Formula & Symmetry & Case & experiment & Method & Remark & Formation energy per atom [eV/atom] \\
\hline
LaCoO3 & C2/c & - & LaCoO3 (R-3c): formation enthalpy -2.554 eV/atom (powder, 298.15 K, acid solution calorimetry) & r²SCANh & - & -2.62 \\
ScGa3Al3N7 & R3m & - & - & MACE-MPA-0 (machine-learned potential) & - & -0.79 \\
Ga4N3P & Amm2 & - & - & DFT-PBEsol & - & -0.34 \\
Fe2Zn3 & I4/mmm & - & - & DFT (r2SCAN) & - & -0.01 \\
ordered Mg0.5Zn0.5Se & R3m & - & - & PBEsol+D3 & doubtful: it includes the strain energy of another functional's geometry & -0.91 \\
Ba2Pt3ZnSn4 & P-4m2 & - & - & DFT (r2SCAN) & - & -0.77 \\
LaLu0.75Rh0.25O3 & Pnma & random alloy & - & DFT (r2SCAN) & - & -3.42 \\
PtRhF6 & C2 & - & - & DFT (r2SCAN) & - & -1.54 \\